With r²SCAN, we obtain for ZnSe2O5 (zinc diselenite) (Pbcn, #60) a density at 300 K of 4.63 g/cm³, a static bulk modulus of 69 GPa, a bulk modulus at 0 K of 67 GPa, a bulk modulus at 300 K of 65 GPa, a heat capacity at constant pressure at 300 K of 156.8 J/(mol K) and a specific heat at 300 K of 0.516 J/(g K).
Calculations on rhombohedral graphite (carbon) (C) (R-3m, #166) with r²SCAN+rVV10 yield a density at 300 K of 2.25 g/cm³, a static bulk modulus of 38 GPa, a bulk modulus at 0 K of 36 GPa, a bulk modulus at 300 K of 34 GPa, a heat capacity at constant pressure at 300 K of 8.5 J/(mol K) and a specific heat at 300 K of 0.708 J/(g K). Experimentally, C (diamond, Fd-3m) has a bulk modulus of 443 GPa and a heat capacity of 6.03 J/(mol K) (298 K). Experimentally, C (phase not stated) has a density of 2250 kg/m³, or 2.25 g/cm³ (293 K, not diamond).